First-principles data

## LiMgIn2 (space group I4/mmm)
r2SCAN, harmonic results
upper-to-lower edge frequency ratio of the lowest phonon band gap (r2SCAN, 1 if no gap): 1.2
phonon zero-point energy computed with the r2SCAN functional: 27.8 meV atom⁻¹
lattice vibrational entropy (r2SCAN, T = 298 K): 150.8 J/(mol K)

## Al2YSi2 (space group P-3m1)
PBEsol with the coupling to phonons results
linear specific heat coefficient: 4.73 mJ/(mol K²)
measured: Sommerfeld coefficient 5.9 mJ/(mol K²) (CaAl2Si2 type, polycrystal, trace of Al impurity, relaxation calorimetry)

## AlB2-type YB2
PET-OMAD-S (machine-learned potential) results
mean linear expansion coefficient α at 300 K: 7.464 ×10⁻⁶ K⁻¹
Grüneisen parameter at 300 K: 1.361
heat capacity at 300 K under constant pressure: 54.60 J/(mol K)
absolute entropy at 298.15 K: 45.87 J/(mol K)
measured: linear thermal expansion coefficient 9.4 10⁻⁶/K (in the basal plane, 300 to 900 K)

## zinc-blende CdS (space group F-43m)
PBEsol results
mean linear expansion coefficient α at 300 K: 3.745 ×10⁻⁶ K⁻¹
Grüneisen parameter at 300 K: 0.449
heat capacity at 300 K under constant pressure: 46.32 J/(mol K)
absolute entropy at 298.15 K: 72.48 J/(mol K)
measured: CdS (P63mc): Grüneisen parameter 0.49 (298 K), heat capacity 47.6 J/(mol K) (300 K); CdS (wurtzite, P63mc): linear thermal expansion coefficient 4 10⁻⁶/K, standard entropy 71 J/(mol K) (298 K)

## Cu3TeS3Cl (space group R3m)
PBEsol, harmonic, at constant volume results
constant-volume heat capacity at 298 K (PBEsol, harmonic approximation): 184.8 J/(mol K)

## ScInN2 (space group R-3m)
PET-OMAD-S (machine-learned potential) results
minimum optical phonon frequency ω_min at the Γ point (imaginary modes negative): 145.9 cm^-1
mean linear expansion coefficient α at 300 K: 11.62 ×10⁻⁶ K⁻¹
α_⊥c(300 K): 8.612 ×10⁻⁶ K⁻¹
α_c at 300 K: 17.65 ×10⁻⁶ K⁻¹
Grüneisen parameter at 300 K: 2.198
heat capacity at 300 K under constant pressure: 82.64 J/(mol K)

## Pt2NiAgO6 (space group Immm)
PET-OMat, harmonic, at constant volume, on a structure that the potential relaxed and DFT didn't results
harmonic vibrational heat capacity at T = 298 K using a machine-learning force field (MLFF): 191 J/(mol K)

## Ti2Co3Li4O9 (space group C2/m)
harmonic phonons (r2SCAN+U, with PBEsol+U's Born charges) results
ratio of upper to lower edge of the lowest phonon band gap (r2SCAN+U, 1 if no gap): 1
zero-point vibrational energy (ZPVE) calculated with r2SCAN+U: 66.3 meV atom⁻¹
vibrational contribution to the entropy at T = 298 K from r2SCAN with a Hubbard U correction: 308 J/(mol K)
vibrational heat capacity C_v at 298 K from r2SCAN+U harmonic phonons: 347 J/(mol K)

## AlB2-type NbB2, at 4 GPa
PBEsol results
absolute entropy at 298.15 K: 38.04 J/(mol K)
measured: NbB2 (P6/mmm) at ambient pressure: standard entropy 38.1 J/(mol K) (298.15 K, low-temperature heat capacity)

## InNaSe2 (space group R-3m)
PBEsol results
minimum optical phonon frequency ω_min at the Γ point (imaginary modes negative): 93.43 cm^-1
mean linear expansion coefficient α at 300 K: 19.98 ×10⁻⁶ K⁻¹
α_⊥c(300 K): 16.36 ×10⁻⁶ K⁻¹
α_c at 300 K: 27.24 ×10⁻⁶ K⁻¹
Grüneisen parameter at 300 K: 1.464
heat capacity at 300 K under constant pressure: 99.12 J/(mol K)

## TiOS (space group P2_13)
PET-OMAD-S (machine-learned potential) results
minimum optical phonon frequency ω_min at the Γ point (imaginary modes negative): 162.2 cm^-1
mean linear expansion coefficient α at 300 K: 7.349 ×10⁻⁶ K⁻¹
Grüneisen parameter at 300 K: 1.270
heat capacity at 300 K under constant pressure: 61.68 J/(mol K)
absolute entropy at 298.15 K: 58.98 J/(mol K)

## layered LiCoO2 (space group R-3m), at 5 GPa
PBEsol results
minimum optical phonon frequency ω_min at the Γ point (imaginary modes negative): 278.2 cm^-1
mean linear expansion coefficient α at 300 K: 9.444 ×10⁻⁶ K⁻¹
α_⊥c(300 K): 6.745 ×10⁻⁶ K⁻¹
α_c at 300 K: 14.84 ×10⁻⁶ K⁻¹
Grüneisen parameter at 300 K: 1.317
heat capacity at 300 K under constant pressure: 70.88 J/(mol K)
measured: LiCoO2 (R-3m) at ambient pressure: linear thermal expansion coefficient 13 10⁻⁶/K (polycrystal, 95% dense, 323 to 673 K, dilatometry), heat capacity 71.56 J/(mol K) (298.15 K, adiabatic calorimetry)

## ZnK4P2 (space group R-3m)
PBEsol results
mean linear expansion coefficient α at 300 K: 25.93 ×10⁻⁶ K⁻¹
α_⊥c(300 K): 33.45 ×10⁻⁶ K⁻¹
α_c at 300 K: 10.89 ×10⁻⁶ K⁻¹
Grüneisen parameter at 300 K: 1.197
heat capacity at 300 K under constant pressure: 171.64 J/(mol K)
absolute entropy at 298.15 K: 287.84 J/(mol K)

## NaCl-type KBr
LDA results
mean linear expansion coefficient α at 300 K: 31.50 ×10⁻⁶ K⁻¹
Grüneisen parameter at 300 K: 1.543
heat capacity at 300 K under constant pressure: 50.96 J/(mol K)
absolute entropy at 298.15 K: 91.16 J/(mol K)
measured: linear thermal expansion coefficient 40.5 10⁻⁶/K, Grüneisen parameter 1.43 (adiabatic decompression), heat capacity 50.4 J/(mol K) (NaCl structure, 298 K, zero-pressure intercept of linear fit), standard entropy 95.9 J/(mol K) (298.15 K, evaluated compilation)

## Au3Ho (space group Pmmn)
PBEsol, harmonic, at constant volume results
constant-volume heat capacity at 298 K (PBEsol, harmonic approximation): 98.0 J/(mol K)

## L10 IrTa
PBEsol, quasi-harmonic to first order, at constant pressure results
isobaric heat capacity C_p at 300 K (PBEsol): 50.0 J/(mol K)

## Rb2ThBr6 (space group I4/m)
r2SCAN+rVV10, harmonic results
upper-to-lower edge frequency ratio of the lowest phonon band gap (r2SCAN, 1 if no gap): 1.56
phonon zero-point energy computed with the r2SCAN functional: 15.5 meV atom⁻¹
lattice vibrational entropy (r2SCAN, T = 298 K): 481.5 J/(mol K)
harmonic heat capacity at 298 K by r2SCAN: 220.5 J/(mol K)

## Hf4C3N (space group Pm-3m)
PBEsol results
mean linear expansion coefficient α at 300 K: 5.574 ×10⁻⁶ K⁻¹
Grüneisen parameter at 300 K: 1.686
heat capacity at 300 K under constant pressure: 153.68 J/(mol K)
absolute entropy at 298.15 K: 160.24 J/(mol K)

## SrKAs (space group P6_3/mmc), element: Sr
r2SCAN, harmonic, at constant volume results
harmonic heat capacity at 298 K by r2SCAN: 72.9 J/(mol K)

## Cd2Cs (space group P4/nmm), temperature: 100
PET-OMat, anharmonic (SCPH), on a structure that the potential relaxed and DFT didn't results
S_vib (100 K, SCPH, MLIP): 106.8 J/(mol K)
dynamical stabilization temperature (SCPH, machine-learned potential): 0.0 K

## Hg5Sm3 (space group Cmcm)
PET-OMat, harmonic, on a structure that the potential relaxed and DFT didn't results
MLIP ratio of the top to the bottom of the first phonon gap (1 if gapless): 1
zero-point energy from a machine-learned potential: 12.7 meV atom⁻¹
harmonic lattice entropy at 298 K from ML force field phonons: 439.2 J/(mol K)

## PdRb2C2 (space group P-3m1)
PBEsol results
minimum optical phonon frequency ω_min at the Γ point (imaginary modes negative): 37.22 cm^-1
mean linear expansion coefficient α at 300 K: 21.35 ×10⁻⁶ K⁻¹
α_⊥c(300 K): 36.37 ×10⁻⁶ K⁻¹
α_c at 300 K: -8.697 ×10⁻⁶ K⁻¹
Grüneisen parameter at 300 K: 1.216
heat capacity at 300 K under constant pressure: 107.85 J/(mol K)

## alpha-Be17Ti2
PBEsol, quasi-harmonic to first order, at constant pressure, with the electrons' part, if any results
isobaric heat capacity C_p at 300 K (PBEsol): 312 J/(mol K)

## niggliite (SnPt), at 6 GPa
PBEsol results
absolute entropy at 298.15 K: 80.02 J/(mol K)

## InAuO2 (space group P6_3/mmc)
PET-OMAD-S (machine-learned potential) results
minimum optical phonon frequency ω_min at the Γ point (imaginary modes negative): 40.95 cm^-1
mean linear expansion coefficient α at 300 K: 5.548 ×10⁻⁶ K⁻¹
α_⊥c(300 K): 6.614 ×10⁻⁶ K⁻¹
α_c at 300 K: 3.415 ×10⁻⁶ K⁻¹
Grüneisen parameter at 300 K: 0.890
heat capacity at 300 K under constant pressure: 82.28 J/(mol K)

## Ti3TaC4 (space group Pm-3m)
PET-OMAD-S (machine-learned potential) results
mean linear expansion coefficient α at 300 K: 6.991 ×10⁻⁶ K⁻¹
Grüneisen parameter at 300 K: 1.898
heat capacity at 300 K under constant pressure: 141.84 J/(mol K)
absolute entropy at 298.15 K: 115.84 J/(mol K)

## BeS (space group Pm-3n)
PBEsol, quasi-harmonic to first order, at constant pressure, with the electrons' part, if any results
isobaric heat capacity C_p at 300 K (PBEsol): 37.6 J/(mol K)
measured: BeS (F-43m): heat capacity 34 J/(mol K) (298 K)

## C15 NaAu2
PET-OMAD-S (machine-learned potential) results
minimum optical phonon frequency ω_min at the Γ point (imaginary modes negative): 52.05 cm^-1
mean linear expansion coefficient α at 300 K: 13.00 ×10⁻⁶ K⁻¹
Grüneisen parameter at 300 K: 1.581
heat capacity at 300 K under constant pressure: 74.31 J/(mol K)
absolute entropy at 298.15 K: 133.53 J/(mol K)

## BeTe (space group F-43m), at 2 GPa
LDA results
mean linear expansion coefficient α at 300 K: 5.966 ×10⁻⁶ K⁻¹
Grüneisen parameter at 300 K: 0.813
heat capacity at 300 K under constant pressure: 40.22 J/(mol K)
absolute entropy at 298.15 K: 50.78 J/(mol K)
measured: BeTe (zinc blende, F-43m) at ambient pressure: linear thermal expansion coefficient 7.66 10⁻⁶/K (300 K)

## InAg2Au (space group P-3m1)
PET-OMAD-S (machine-learned potential) results
minimum optical phonon frequency ω_min at the Γ point (imaginary modes negative): 58.68 cm^-1
mean linear expansion coefficient α at 300 K: 21.54 ×10⁻⁶ K⁻¹
α_⊥c(300 K): 28.80 ×10⁻⁶ K⁻¹
α_c at 300 K: 7.010 ×10⁻⁶ K⁻¹
Grüneisen parameter at 300 K: 2.982
heat capacity at 300 K under constant pressure: 103.20 J/(mol K)

## CuAl3 (space group I4/mmm)
PBEsol results
absolute entropy at 298.15 K: 123.60 J/(mol K)

## β-Eu2SiO4
r2SCAN, quasi-harmonic to first order, at constant pressure, with the electrons' part, if any results
constant-pressure heat capacity C_p at 300 K computed with the r2SCAN functional: 134.4 J/(mol K)